O3-type CrNaS2 | r2SCAN | m(Cr): 2.82 μ_B | m(S): -0.06 μ_B; vs experiment: ordered moment = 3 μB (O3-type layered, rhombohedral, for Cr, quoted experimental value)
YSc2ZrAs4 in P2/m | r2SCAN | average volume of yttrium atoms by Bader partitioning: 14.8 Å3 | average volume of scandium atoms by Bader partitioning: 11.2 Å3 | average volume of zirconium atoms by Bader partitioning: 14.8 Å3 | average volume of arsenic atoms by Bader partitioning: 29.7 Å3